Computed values

Q: What does HISS give for substitutional arsenic on the germanium site in hexagonal Cu4Ge2Mn3 in P-62m (site fraction 1/6)?
A: The density of states N(E) averaged over approximately E_F ± 0.4 eV is 0.224 states/eV per atom, the spin polarization around the Fermi energy is -9.90 % and the largest local spin magnetic moment μ_spin is 4.084 μB.

Q: What does TM give for orthorhombic S8TaV2W in Pmm2?
A: The density of states N(E) averaged over approximately E_F ± 0.4 eV is 0.420 states/eV per atom, the spin polarization around the Fermi energy is -14.42 % and the largest local spin magnetic moment μ_spin is 1.142 μB.

Q: What does LDA give for hexagonal AuGaSc in P-62m?
A: The density of states N(E) averaged over approximately E_F ± 0.4 eV is 0.366 states/eV per atom.

Q: What does r2SCAN give for trigonal AgMg3Y3Zn2 in P31m?
A: The density of states N(E) averaged over approximately E_F ± 0.4 eV is 0.773 states/eV per atom.

Q: What does PBEsol give for substitutional gallium on the tin site (site 2 of 3) in tetragonal Ir5Sn7 in I4mm (site fraction 1/21)?
A: The density of states N(E) averaged over approximately E_F ± 0.4 eV is 0.405 states/eV per atom.

Q: What does r2SCAN give for PuNi3-type Ni3Y?
A: The density of states N(E) averaged over approximately E_F ± 0.4 eV is 0.809 states/eV per atom, the spin polarization around the Fermi energy is -31.84 % and the largest local spin magnetic moment μ_spin is 0.347 μB.
When it is measured, the ordered moment is 0.073 μB (for Ni, neutron diffraction).

Task: estimate the r2SCAN result for substitutional bismuth on the silicon site in monoclinic Pt3Si (site fraction 1/8).
Answer: density of states N(E) averaged over approximately E_F ± 0.4 eV 0.324 states/eV per atom

Q: What does rMS-RPBEl give for HfVSe2S2 in P-3m1 (2 + 2 superlattice)?
A: The density of states N(E) averaged over approximately E_F ± 0.4 eV is 0.451 states/eV per atom, the spin polarization around the Fermi energy is 74.49 % and the largest local spin magnetic moment μ_spin is 1.415 μB.